First-principles data

Bi6O8S in R-3, #148
functional: PBEsol
volume: 17.4 Å³ per atom

Ba6Na2Nb2O17P2 in P-3m1, #164
functional: r2SCAN
volume: 14.8 Å³ per atom
experiment: volume 14.69 Å³/atom (diffraction)

Cd2HgSTe4Zn2 in P1, #1, P1-type order, 50% pairs of dissimilar atoms
functional: PBEsol
volume: 29.5 Å³ per atom

O15P4SiY2 in P2_12_12, #18
functional: r2SCAN
volume: 14.2 Å³ per atom

PdTi5 in Cmmm, #65
functional: HSE06
volume: 16.4 Å³ per atom

I5Zr in P-1, #2
functional: r2SCAN+rVV10
volume: 43.0 Å³ per atom

ordered BaI1.5Br0.5 in P-3m1, #164
functional: LDA
volume: 35.9 Å³ per atom

La6RhIn2 in P-62m
functional: r2SCAN
volume: 31.9 Å³ per atom

ZrPt2Cu in I4/mmm
functional: PET-OMAD-S (machine-learned potential)
volume: 15.4 Å³ per atom

AlInSe3 in R3m, #160
functional: LDA
volume: 23.7 Å³ per atom

MnCu in P4/mmm
functional: r2SCAN
volume: 12.9 Å³ per atom

SnZnSe2 in P63mc
functional: r2SCAN+rVV10
volume: 26.4 Å³ per atom